Computed values

As measured, Ni3V2O8 (Cmce) has a volume of 10.70 Å³/atom (diffraction). At the DFT (r2SCAN) level, Ni3V2O8 (space group Cmce) shows a volume of 10.5 Å³/atom.
At the DFT (r2SCAN) level, AlIn₃LiGeSb₃ (space group Cm, no. 8) shows a volume of 29.1 Å³/atom.
According to DFT (r2SCAN), GaInLi₂O₄ (space group P2/m, no. 10) has a volume of 9.9 Å³/atom.
According to DFT (r2SCAN), Zr3Pt2AuAl3 (space group P-62m) has a volume of 18.0 Å³/atom.